- GdVO4 in #141: r2SCAN+U density ρ 5.48 g/cm³, ΔE vs. competing phases -204 meV atom⁻¹; vs experiment: density = 5.48 g/cm³ (zircon, single crystal)
- Ba6SrZr(BO3)6 in #148, K substituting for Ba (KBa): r2SCAN with HSE06 band edges (remark: further charges may be stable) zero-phonon line (ZPL) for electron capture at q = 0 4.44 eV, structural relaxation energy after a defect of charge 0 captures an electron 1.23 eV, mean phonon energy ħω for electron capture at q = 0 81 meV, lower bound on the electron–phonon coupling strength (Huang–Rhys S) for electron capture at defect charge 0 15.2, classical NMP barrier (e⁻ capture, initial charge state 0) 2.09 eV, peak emission energy Eem for electron capture at charge 0 (if radiative) 3.21 eV
- Pt(100)/hexagonal Si3N4(10-10) interface, lattice match 3: r2SCAN+rVV10 shortest interatomic distance across the interface 2.04 angstrom, potential step due to the interface dipole -0.403 eV
- CoRh in #129: PBEsol+SOC max. atomic spin moment ms 1.585 μB, max. abs. orbital moment on a single atom 0.065 μB
- RbPuSn2Br8 in P-1: r2SCAN+U ΔEf -1.4 eV per atom
- CaAg4F6 in P1, holes: r2SCAN+SOC (remark: The undoped crystal's own electrons and holes change the coefficient by 10 μV/K or more up to 10¹⁸ per cm³ at 600 K and up to 10¹⁹ at 900 K, and the second set's often at heavier doping and lower temperature too. Those values, of which some even have their sign reversed, hang on the gap, and on giving electrons and holes the same relaxation time. r2SCAN usually makes a gap too narrow. HSE06 gives these bands a gap of 2.35 eV; The holes are so heavy that they may hop rather than move in bands, which the calculation assumes) absolute Seebeck coefficient S(T = 600 K) at doping level N = 1e+18 cm⁻³ 811 uV/K, absolute Seebeck coefficient S(T = 600 K) at doping level N = 1e+19 cm⁻³ 625 uV/K, absolute Seebeck coefficient S(T = 600 K) at doping level N = 1e+20 cm⁻³ 427 uV/K, absolute Seebeck coefficient S(T = 600 K) at doping level N = 1e+21 cm⁻³ 226 uV/K
- LiCuO in I4/mmm, electrons: HSE06+SOC absolute Seebeck coefficient S(T = 900 K) at doping level N = 1e+18 cm⁻³ -631 uV/K, absolute Seebeck coefficient S(T = 900 K) at doping level N = 1e+19 cm⁻³ -434 uV/K, absolute Seebeck coefficient S(T = 900 K) at doping level N = 1e+20 cm⁻³ -241 uV/K, absolute Seebeck coefficient S(T = 900 K) at doping level N = 1e+21 cm⁻³ -86 uV/K
- La2Zn7In in #115: r²SCAN phonon energy at which the cumulative resistivity at 77 K reaches 50% of its total 9.5 meV
- Cs2CdSi in #63: HSE computed E_gap 0.5 eV
- LaIrGa in Pnma: r²SCAN 44 component of the elastic stiffness tensor in Voigt notation 41.5 GPa, 55 component of the elastic stiffness tensor in Voigt notation 22.8 GPa, 66 component of the elastic stiffness tensor in Voigt notation 6.4 GPa
- Y4CN in #74: r²SCAN atomic volume 22 Å3/atom
- EuAu2AlSi in #129: r²SCAN minimum gold–silicon bond distance d_min 2.44 angstrom, minimum gold–aluminum bond distance d_min 2.59 angstrom, minimum europium–silicon bond distance d_min 3.27 angstrom
- SrIrPtAl2 in #129: r²SCAN product of resistivity and electron mean free path along the least favourable axis 33.9 ×10⁻¹⁶ Ω m²
- Sr2YNi2AlO7 in #46: r2SCAN+U Pugh's ratio B/G 2.14, speed of longitudinal sound waves 6.11 km/s, S-wave velocity VS 3.28 km/s, average sound velocity 3.66 km/s, Debye temperature (ΘD) 466 K, minimum lattice thermal conductivity 1.3 W/(m·K)
- C16H6S6 in #15: r2SCAN+D3(BJ) atomic volume 13 Å3/atom; vs experiment: volume = 12.73 Å³/atom (160 K, diffraction)
- PtAl2/GaN(000-1) Schottky contact: r2SCAN with HSE06 band edges (remark: this method failed its lab check) electron barrier height 0.77 eV, hole barrier height 2.39 eV
- Ag2W2O7 in P-1, Tb on Ag's site, site 2i at 0.22 0.83 0.54, in equilibrium with the phases into which the crystal would decompose: r2SCAN with HSE06 band edges formation energy at the VBM for charge state +2 -0.64 eV, formation energy at the VBM for charge state 0 3.78 eV
- Mg2CdHgTe4 in I-4, +3% biaxial strain in the (001) plane: PET-OMat-S (machine-learned potential) atomic volume 36 Å3/atom
- Co5NiPt6 in Immm: r2SCAN+SOC m_orb(Ni) for M ∥ b 0.064 μB
- InAl2As3 in #9, Al vacancy (VAl), 4a site at (0.0, 0.25, 0.5): r2SCAN+rVV10 with HSE06 band edges (remark: further charges may be stable) zero-phonon line (ZPL) for electron capture at q = -2 1.04 eV, structural relaxation energy after a defect of charge -2 captures an electron 0.13 eV, mean phonon energy ħω for electron capture at q = -2 28 meV, lower bound on the electron–phonon coupling strength (Huang–Rhys S) for electron capture at defect charge -2 4.7, classical NMP barrier (e⁻ capture, initial charge state -2) 1.56 eV, peak emission energy Eem for electron capture at charge -2 (if radiative) 0.91 eV
- Li3In(BO3)2 in #14: r²SCAN 46 component of the elastic stiffness tensor in Voigt notation -7.1 GPa
- LuH2Se2Cl in #11: r²SCAN ΔEf -1.1 eV per atom
- Ag2MgGeS4 in #82, Sb substituting for Ge (SbGe): r2SCAN with HSE06 band edges emission bandwidth at 300 K for hole capture by a center of charge 0 0.35 eV
- CaRhP in #198, (001) surface plane, 6.1 Å thin film: HSE electron work function 3.6 eV